Calculated properties

crystal  space group  case  functional  remark  result  lab value
BaLaAgSeS2  Cmcm  -  r2SCAN and r2SCAN+rVV10  -  high-frequency dielectric constant 5.84; ε_ionic 9.10; refractive index n 2.42; birefringence Δn 0.169; normal-incidence reflectivity from ε∞ 0.172; optical polarizability 24.1 Å³ per formula unit  -
Bi1 O3 Rb3  P213  -  r2SCAN+rVV10  -  theoretical density 5.21 g/cm3; signed distance to the hull of all other phases (positive above) -96 meV atom⁻¹; E_coh per atom 3.44 eV per atom  -
Sc2VO4(AsO4)  I-4m2  holes  r2SCAN+SOC  -  maximum S²σ/τ at room temperature 10 ×10¹⁰ W/(m K² s); maximum S²σ/τ at 600 K 30 ×10¹⁰ W/(m K² s); maximum S²σ/τ at 900 K 43 ×10¹⁰ W/(m K² s)  -
Al2 Sn1 Y5  I4/mcm  -  r²SCAN  -  theoretical density 4.67 g/cm3  -
Cd1 Cl6 Na2 Pb1  R3  +1% uniaxial strain along [1-100]  GW (G0W0 from HSE06)  -  computed lowest direct band-gap energy E_dir 6.123 eV  -
Al1 Cu2 In1 Te4  I-4  Si replacing Al  r2SCAN+rVV10 with HSE06 band edges  -  (+/0) defect level above the top of the valence band 1.15 eV; (+/0) defect level below the bottom of the conduction band 0.40 eV; (0/-) defect level above the top of the valence band 1.22 eV; (0/-) defect level below the bottom of the conduction band 0.33 eV  -
kesterite Ag2ZnGeSe4  -  Sb replacing Ge  r2SCAN with HSE06 band edges  -  PL band width W(300 K) for hole capture by the 0 state 0.28 eV  -
LiNbO3-type ZnGeO3  R3c  -  r²SCAN  -  mean onsite force constant of the zinc atoms 175 N/m; mean onsite force constant of the germanium atoms 381 N/m; mean onsite force constant of the oxygen atoms 243 N/m  -
C2 P1 Sn1 Ta4(11-20) surface  P-6m2  8.1 Å film  r²SCAN  -  electronic DOS in a window of about ±0.2 eV centered on the Fermi energy 0.495 states/eV per atom  -
Cu1 In1 Zr1  P63/mmc  -  PBEsol  -  lowest q = 0 optical phonon frequency ν_opt (minus sign if imaginary) 58.17 cm⁻¹; phonon-limited basal-plane resistivity at room temperature 29.11 μΩ cm; c-axis resistivity due to electron-phonon scattering at room temperature 43.36 μΩ cm; λ 0.257; electron mean free path λ (300 K) 8.815 nm  -
cubic zirconia(111) on top of cubic lanthanum phosphide (100)  -  -  r2SCAN+rVV10 with HSE06 band edges  -  valence-band offset (ZrO2 minus LaP) -3.56 eV; conduction-band offset (ZrO2 minus LaP) 1.36 eV  -
B3 Fe1 V1  Cmcm  -  r²SCAN  -  cell volume per atom 8 Å^3/atom  -
Fe3 Ni1  R-3m  -  r²SCAN  -  site magnetic moment (max.) 2.86 μ_B; saturation magnetisation μ_0M_s 2.29 T; unsigned degree of spin polarisation at EF 49 %; energy gain of the FM state over the most stable alternative spin configuration 161 meV per magnetic atom  -
C6H16FeN2O6P2  P-1  -  r2SCAN+rVV10  -  average Bader volume per N atom 14.3 Å^3; average Bader volume per H atom 5.1 Å^3; average Bader volume per Fe atom 13.9 Å^3; average Bader volume per C atom 9.8 Å^3; average Bader volume per P atom 11.6 Å^3; average Bader volume per O atom 15.6 Å^3  -
Cs3 K2 Rb1 Sb2  P3m1  -  WC  -  computed band gap Eg 0.2 eV  -
C40 chromium disilicide  P6222  -  HSE06  -  computed band gap Eg 1.4 eV  band gap 0.35 eV
tantalum trisulfide (TaS3)  P21/m  electrons in the conduction band  r2SCAN+SOC  The undoped crystal's own electrons and holes change the coefficient by 10 μV/K or more up to 10¹⁹ per cm³ at 300 K, up to 10²⁰ at 600 K and up to 10²⁰ at 900 K, and the second set's often at heavier doping and lower temperature too. Those values hang on the gap, and on giving electrons and holes the same relaxation time. r2SCAN usually makes a gap too narrow. HSE06 gives these bands a gap of 0.49 eV  maximum S²σ/τ at room temperature 4.6 ×10¹⁰ W/(m K² s); maximum S²σ/τ at 600 K 10 ×10¹⁰ W/(m K² s); maximum S²σ/τ at 900 K 11 ×10¹⁰ W/(m K² s)  -
Pd1 Si2 Zr2  Immm  -  PBEsol  -  electronic DOS in a window of about ±0.2 eV centered on the Fermi energy 0.629 states/eV per atom  -
Ca1 La2 Rh1 Sr1  P4/mmm  -  PBEsol  without LO-TO splitting  highest optical phonon frequency at Γ 192 cm⁻¹  -
In1 Li1 Mg1 Mo3 O12(0 1 -1) surface  P-1  terminated by 3 O, with 2 O and LiMgInO beneath  r²SCAN  -  E_surf 0.3 J m⁻²  -
cubic perovskite CsYbF3  -  -  r²SCAN  -  reflectance at 450 nm 5 %; reflectance at 550 nm 10 %; reflectance at 633 nm 11 %; reflectance at 650 nm 11 %  -
antimony trisulfide (Sb2S3)  C2/m  (1 0 0)-oriented surface, S-terminated, with Sb and 2 S beneath, from the bulk band edges  HSE06  -  CBM depth below vacuum 4.1 eV  -
Pb2 Pt2 Zn1  P-3m1  -  LDA  -  electronic DOS in a window of about ±0.2 eV centered on the Fermi energy 0.422 states/eV per atom  -
S1 Se4 Zn5  I-4m2  -  r²SCAN  -  theoretical density 5.077 g/cm3; nearest-neighbor distance averaged over all atoms 2.421 Å; cell parameter a 3.969 Å; unit cell dimension c 28.02 Å; average distance from the Zn site to its 4 nearest neighbors 2.430 Å  -